GGA-PBEsol gives WMoC (space group Pmn2$_1$, no. 31) a resistivity ρ at 300 K of 20.0 micro-ohm cm.
LDA gives Ge$_5$Si$_2$C (space group P3m1, no. 156) a lattice parameter a of 3.755 Å, a length of lattice vector c of 12.36 Å, a density ρ of 4.746 g cm⁻³, an avg. NN distance r$_{NN}$ of 2.216 Å and a minimum interatomic distance of 1.878 Å.
r²SCAN gives Li$_3$NaCl$_4$ (space group Pm-3m, no. 221) a density ρ of 2.11 g cm⁻³, a formation energy ΔE$_{cp}$ relative to the most competing phases of 27 meV per atom and a cohesive energy of 3.42 eV/atom.
r2SCAN+rVV10 gives KGe$_5$As$_5$P$_2$ (space group Pmc2$_1$, no. 26) a lowest optical phonon frequency at Γ of 41 cm-1 and a max. Gamma-point phonon frequency (incl. LO/TO splitting) of 378 cm-1.
GGA-PBEsol gives rutile SnO2 (space group P42/mnm) (-3% biaxial strain in the (001) plane) a G$_{Hill}$ of 88.04 GPa, a VRH Young's modulus of 234.3 GPa, an elastic modulus C$_{11}$ of 268.3 GPa, an elastic modulus C$_{12}$ of 217.7 GPa and an elastic modulus C$_{13}$ of 178.3 GPa. In experiments on unstrained SnO2 (P42/mnm), the shear modulus is 101 GPa (single crystal, Voigt-Reuss-Hill average of ultrasonic elastic constants), the Young's modulus is 263 GPa (298 K) and the C11 is 262 GPa (single crystal, ultrasonic pulse superposition). In experiments on unstrained SnO2 (cassiterite (rutile structure), P42/mnm), the C12 is 177.2 GPa (298 K) and the C13 is 155.5 GPa (298 K).
GGA-PBE gives TiCo2Zn (space group Fm-3m) a magnetic moment per atom of 0.00 μB per atom.
r²SCAN predicts that RbNiO (space group Cmcm) has a density ρ of 3.92 g cm⁻³ and a cohesive energy of 3.77 eV/atom.
PBEsol+SOC gives rock-salt ZrC (space group Fm-3m, no. 225) ((001) plane strained biaxially by +2.25%, remaining dimensions unchanged) a density of states within about 0.2 eV of the Fermi energy of 0.153 states/eV per atom and an average electron speed at the Fermi level of 5.348 10⁵ m/s.
r2SCAN+D4 gives La3SbO3F3 (space group R-3m) a mean atomic volume of 17.9 Å^3/atom.
HSE gives Sn$_2$CaF$_6$ (space group P-1, no. 2) a theoretical electronic band gap of 4.30 eV.
r2SCAN+rVV10 predicts that ScAuGeTe$_3$ (space group R3m, no. 160) (remark: without LO-TO splitting) has a highest-frequency Γ mode without LO–TO splitting of 242 cm-1.
r²SCAN predicts that cotunnite-type MgH$_2$ has a density ρ of 1.79 g cm⁻³, a formation energy ΔE$_{cp}$ relative to the most competing phases of 95 meV per atom and a cohesive energy of 2.30 eV/atom. In experiments on MgH2 (P42/mnm), the cohesive energy is 658.3 kJ/mol (enthalpy of atomisation at 298 K). In experiments on MgH2 (β, rutile type, P42/mnm), the density is 1.42 g/cm³ (calculated from unit cell).
r²SCAN predicts that CaLuAlO4 (space group C2/m) has a density ρ of 6.62 g cm⁻³ and a cohesive energy of 6.52 eV/atom.
r²SCAN gives IrP$_2$ (space group P2$_1$/c, no. 14) a theoretical electronic band gap of 0.74 eV. Measurements on it find an optical gap of 1.0 eV (arsenopyrite, powder, 295 K, approximate, diffuse reflectance).
GGA-PBEsol predicts that Ba$_2$N (space group R-3m, no. 166) ((0001) plane strained biaxially by +3%, remaining dimensions unchanged) (remark: doubtful) has an E(ε) − E(0) of 11.18 meV per atom.
r2SCAN+U predicts that TiFeGeO$_5$ (space group Cc, no. 9) has a magnetic moment per atom of 0.00 μB per atom.